* NaGeSb in P63mc: r2SCAN-L volume 27.9 Å³ per atom
* Al12Pd6Ca in R-3m: DFT (r2SCAN) volume 17.0 Å³ per atom
* SmCsS2 in P63/mmc: r2SCAN+rVV10 volume 29.9 Å³ per atom
* Al5NPAs3 in R3m, under 6 GPa pressure: optPBE-vdW volume 19.1 Å³ per atom
* Ni2TiZrGe4 in P4mm, under 5 GPa pressure: rev-vdW-DF2 volume 14.9 Å³ per atom
* C15H16O2S in P-1: r2SCAN+rVV10 volume 9.0 Å³ per atom
* AuNb2B2 in Cmmm: DFT (r2SCAN) volume 12.7 Å³ per atom
* δ-SnAu in P63/mmc, uniaxial [11-20] strain of +1%: hybrid DFT (HSE06) (remark: doubtful: differences from other cells or methods may come from unequal k-meshes, smearings or other settings) volume 23.1 Å³ per atom [expt.: unstrained SnAu (P63/mmc): volume = 22.35 Å³/atom (diffraction)]
* VZnCuO4 in R3: r2SCAN+U+rVV10 volume 13.4 Å³ per atom
* GaSr2TeSe5 in Cmc21: r2SCAN+rVV10 volume 27.2 Å³ per atom
* GaNiCo8Ta2 in P3m1: DFT (PBEsol) volume 11.6 Å³ per atom
* Sn2Pb4Se5Te in P3m1: PET-OMAD-S (machine-learned potential) volume 28.5 Å³ per atom